| formula | space group | system | functional | result | experiment |
|---|---|---|---|---|---|
| FeHfGe | I4/mmm | - | DFT-r2SCAN | DOS at EF with SOC 0.47 per eV per atom | - |
| Zn2SnTe4 | P-42m | - | r2SCAN+rVV10 | mean energy of the filled tellurium 5s states measured from the Fermi level -11.08 eV; number of electrons in occupied 5p states per Te atom 4.6; mean energy of the filled tellurium 5p states measured from the Fermi level -2.43 eV | - |
| LiSiB6 | Cmce | - | DFT-r2SCAN | electron Fröhlich parameter αe 0.514; electron polaron stabilization energy 19 meV; electron polaron mass 0.61 m_e; Fröhlich electron-phonon coupling parameter for holes 0.814; binding energy of the hole polaron 31 meV; m_pol (holes) 1.6 m_e | - |
| delta-Y2Si2O7 | Pnma | at 600 K | DFT-r2SCAN | κL along a 2.8 W m⁻¹ K⁻¹; κ_lat (b axis) 3.4 W m⁻¹ K⁻¹; lattice thermal conductivity along the c axis 3.1 W m⁻¹ K⁻¹ | - |
| Cu3Au-type SnNi3 | - | +1.6% uniaxial strain along [001] | DFT-r2SCAN | volume per atom 12.6 Å3/atom | unstrained SnNi3 (Pm-3m): volume = 13.03 Å³/atom (diffraction) |
| alpha-PbO | P4/nmm | - | r2SCAN+rVV10 | principal EFG component Vzz at the Pb site -25.2 ×10²¹ V/m²; ηQ(Pb) 0.00; principal EFG component Vzz at the O site -0.18 ×10²¹ V/m²; ηQ(O) 0.00; absolute value of the nuclear quadrupole coupling constant of oxygen 0.112 MHz; highest pure quadrupole resonance frequency of oxygen 0.033 MHz | - |
| NbRb3Br8 | P63mc | - | r2SCAN+rVV10 | theoretical bandgap energy 0.90 eV | - |
| ZrLi2Na2Se4 | C2/m | - | DFT-r2SCAN | E(VB) − E(VB−1) 0.00 eV | - |
| Fe6In2SnSb | P-6m2 | spins ferromagnetic | DFT-PBEsol | volume per atom 15.9 Å3/atom | - |
| Zr2FeNaF11 | C2/m | (1 1 -1) slab, F-terminated, with F and Zr beneath, from the bulk band edges | DFT-HSE06 | VBM depth below vacuum 6.44 eV | - |
| C18H30Ni2O24Zn | C2 | - | DFT-HSE06 | max abs(m) in Ni atomic spheres 1.74 Bohr magnetons | - |
| CrAuGeSe3 | Cmcm | - | DFT-r2SCAN | E_hull 81 meV/atom; atomisation energy per atom 3.46 eV/atom; mass density 7.17 g/cc; ΔEf with SOC -0.394 eV/atom | - |
| IrFe5 | Cmmm | at 7.5 GPa | DFT-PBEsol | DOS within ~0.2 eV of EF 0.974 states/eV per atom; spin polarization around the Fermi energy 19.62 %; largest local spin magnetic moment μ_spin 2.400 Bohr magnetons | - |
| Pt3TcO6 | Cmmm | +3% biaxial strain in the (010) plane | r2SCAN+SOC | DOS within ~0.2 eV of EF 0.286 states/eV per atom; ΔE vs. the undeformed cell 25.05 meV/atom; average in-plane stress (tensile positive) 11.68 GPa | - |
| C14H12B2O4 | P21/c | - | r2SCAN+rVV10 | stiffness matrix element C44 9.2 GPa; stiffness matrix element C55 5.5 GPa; stiffness matrix element C66 6.0 GPa; stiffness matrix element C15 -0.1 GPa; stiffness matrix element C25 0.6 GPa; stiffness matrix element C35 -23.2 GPa | - |
| zircon-type VLaO4 | - | at 4.5 GPa | DFT-r2SCAN | static k value 11.1 | - |
| IrRuY | Imma | -3% biaxial strain in the (001) plane | DFT-PBEsol | volume per atom 17.0 Å3/atom | - |
| PbK2GeBr6 | R3 | - | r2SCAN+rVV10 | principal EFG component Vzz at the Pb site 2.30 ×10²¹ V/m²; ηQ(Pb) 0.00; principal EFG component Vzz at the Ge site 0.28 ×10²¹ V/m²; ηQ(Ge) 0.00; absolute value of the nuclear quadrupole coupling constant of germanium 1.33 MHz; highest pure quadrupole resonance frequency of germanium 0.221 MHz | - |
| Cu2Na3KP2 | Pm | - | DFT-HSE06 | theoretical bandgap energy 1.33 eV | - |
| TaGaZn2N4 | Pmn21 | - | r2SCAN shifted to the HSE06 gap | refractive index n along [100] at λ = 589 nm 2.44; index of refraction for b-polarized light (589 nm) 2.43; refractive index along the c axis at 589 nm 2.49 | - |
| W2Fe3Sr5O15 | I4/m | - | r2SCAN+U | volume per atom 12.4 Å3/atom | - |
| NbZrYN3 | P21/m | - | DFT-r2SCAN | Im ε_inter at ħω = 3 eV 8.5; Im ε_inter at ħω = 5 eV 7.6 | - |
| WBa3O6 | P21/c | - | DFT-r2SCAN | ΔHf -2.91 eV/atom | - |
| MoWSe2S2 | P-6m2 | nitrogen-for-sulfur substitution, in the growth that favours it most | r2SCAN+rVV10 with HSE06 band edges | formation energy E_f of the defect with charge 0 for a Fermi level at the top of the valence band 1.71 eV; formation energy E_f of the defect with charge -1 for a Fermi level at the top of the valence band 1.79 eV | - |